Calculated properties

1. tetragonal HfPd4Al5 (P4/mmm): r²SCAN shear modulus 62.5 GPa, Young's modulus 165 GPa, Poisson ratio 0.32, density 8.15 g/cm³, hydrostatic bulk modulus 156 GPa, universal anisotropy index 1.3
2. RbCdBr3 (Pnma): r2SCAN+rVV10 electron mass (along b) 0.30 m_e, electron mass (along c) 0.38 m_e, electron mass (along a) 0.41 m_e
3. Tl2Sc2TeS6 (C2/m): r2SCAN+rVV10 energy above hull 19 meV/atom, cohesive energy 4.25 eV/atom, density 4.91 g/cm³, formation energy with spin-orbit coupling -1.118 eV/atom
4. rock-salt LiBr (Fm-3m), on the r2SCAN structure: CAM-B3LYP calculated band gap 9.17 eV [observed: band gap 7.6 eV (rock salt, mostly low-temperature values)]
5. orthorhombic NaNO2 (Imm2), non-spin-polarized: r2SCAN+U volume 12.9 Å³ per atom [observed: NaNO2 (Imm2): volume 13.00 Å³/atom (30 K, diffraction)]
6. triclinic BaCo4InO7 (P1): r2SCAN+U mean electron mass 7.80 electron masses
7. orthorhombic Ca2MgTe3 (Cmcm): r²SCAN hole mass (harmonic mean over directions) 0.379 m_e, highest zone-centre vibration of the computed cell 245.6 cm⁻¹
8. tetragonal CdAs2 (I4_122): OFR2 energy of formation -0.11 eV per atom [observed: formation enthalpy -18 kJ/mol]
9. orthorhombic SrMgSn6 (Amm2): r²SCAN states at the Fermi level per eV per atom of its element (Sr 4d) 0.32, states at the Fermi level per eV per atom of its element (Sn 5s) 0.063, states at the Fermi level per eV per atom of its element (Sn 5p) 0.41
10. tetragonal Sr2CuInO3S (P4/nmm): r²SCAN calculated band gap 1.20 eV [observed: band gap 2.29 eV (powder, diffuse reflectance)]
11. tetragonal ordered Hf0.75Zr0.25O2 (I-42m): r²SCAN electrons per atom (filled shells, Hf 5d) 1.6, band centre from the valence band top (filled shells, Hf 5d) -3.20 eV, electrons per atom (filled shells, Zr 4d) 1.7, band centre from the valence band top (filled shells, Zr 4d) -3.14 eV, electrons per atom (filled shells, O 2p) 4.9, band centre from the valence band top (filled shells, O 2p) -2.18 eV
12. rhombohedral Rb2MnSnI6 (R-3): r2SCAN+U+rVV10 volume 41.2 Å³ per atom